Crystal; Space group; System; expt.; Functional; Remark; Result
WC-type molybdenum monocarbide; -; uniaxial [11-20] strain of +1.5%; -; PET-OMat-S (machine-learned potential); -; atomic volume 10.5 Å^3/atom
KCu2S2; Pnnm; -; -; rev-vdW-DF2; -; atomic volume 22.9 Å^3/atom
TlLuSI2; Pnma; -; -; PBE; -; atomic volume 35.7 Å^3/atom
gold(I) chloride (AuCl); I4_1/amd; -; -; rev-vdW-DF2; -; theoretical E_g 1.65 eV
CsRb3Cl4; R-3m; -; -; r2SCAN+rVV10; -; theoretical E_g 5.90 eV
cubic yttrium oxyfluoride; F-43m; -; YOF (R-3m): formation enthalpy -1235 kJ/mol (powder, 298 K, oxide melt drop solution calorimetry); r²SCAN; -; formation energy from the elements -4.16 eV atom⁻¹
ordered Cd0.5Zn0.5S0.5Se0.5; P3m1; -; -; LDA; -; formation energy from the elements -0.67 eV atom⁻¹
W2B; I4/mcm; (101) surface; -; PBE; -; E_vac − E_F 4.38 eV
diamond cubic Si; Fd-3m; -; linear thermal expansion coefficient 2.6 10⁻⁶/K (300 K); PBEsol; doubtful; average linear thermal expansion coefficient at room temperature 2.421 ×10⁻⁶ K⁻¹
disodium hydrogen phosphate (Na2HPO4); Pmn2_1; -; -; r²SCAN; -; "hydrostatic piezoelectric strain constant 3.7 pC/N; algebraically smallest principal piezoelectric strain constant under a polar-axis field -3.6 pC/N; largest shear piezoelectric strain constant 12.9 pC/N; max. thickness-shear k² 6.3 %"
BaCaNCl; R-3m; no spin; -; r2SCAN+rVV10; -; formation energy from the elements -1.73 eV atom⁻¹
Sr6Ni4Ga2O17; C2; -; -; PET-MAD corrected by r2SCAN+U, by classical dynamics; -; activation energy of oxygen self-diffusion with 2% vacancies on the oxygen sublattice from molecular dynamics with a DFT-corrected interatomic potential 1.07 eV
ReRhPt; Imm2; -; -; r²SCAN; -; atomic volume 14.3 Å^3/atom
NiSc2TiO6; R3; -; -; r2SCAN+U; -; "volumetric mass density 4.46 g/cm3; E_hull (compound itself excluded from the hull) 48 meV atom⁻¹"
A-type lanthanum oxide; -; uniaxial [11-20] strain of -0.5%; -; PET-MAD-S 1.6 (machine-learned potential); -; "average lattice thermal conductivity at room temperature 3.073 W/(m K); basal-plane (⊥ c) lattice thermal conductivity at room temperature 3.271 W/(m K); phonon thermal conductivity along the c-axis at room temperature 2.677 W/(m K); isotopically pure lattice thermal conductivity κ_pure at room temperature, averaged over x, y and z 3.074 W/(m K)"
W2Mn2FeB5; Cmcm; -; -; r²SCAN; -; "maximum local moment m_max 2.61 μB; saturation magnetisation μ_0M_s 0.92 T; modulus of the electron spin polarization P(E_F) 18 %; energy of the lowest non-ferromagnetic order relative to the ferromagnetic state 10.5 meV per magnetic atom"
Sb2O3; Fd-3m; -; -; G0W0@r2SCAN; -; theoretical E_g,dir − E_g (G0W0, no excitonic effects) 0.25 eV
ordered Ge0.5Si0.5O2; Cmcm; -; -; r²SCAN; -; "volumetric mass density 4.53 g/cm3; atomization energy per atom 5.57 eV atom⁻¹"
NbTe2Br6; P-1; -; -; HSE06; -; theoretical smallest direct gap 1.33 eV
ordered InSe0.5S0.5; R3m; two-dimensional (2D) nanosheet, 4 layers thick; -; PET-OMAD-S+D3(BJ) (machine-learned potential); -; cleaving energy 0.55 J m-2
BeBP2; P-4m2; -; -; r²SCAN; -; net magnetic moment μ 0.00 Bohr magnetons per atom
Ga2Al3Ge4; P-3m1; -; -; r²SCAN; -; net magnetic moment μ 0.00 Bohr magnetons per atom
Mn3TiO6; R3; -; -; r2SCAN+rVV10; -; "volumetric mass density 4.99 g/cm3; atomization energy per atom 5.73 eV atom⁻¹"
ScMn2Fe4Ga2Ge2Si2; Immm; -; -; r²SCAN; -; "volumetric mass density 6.88 g/cm3; atomization energy per atom 4.32 eV atom⁻¹; density of states at the Fermi level 0.25 per eV per atom"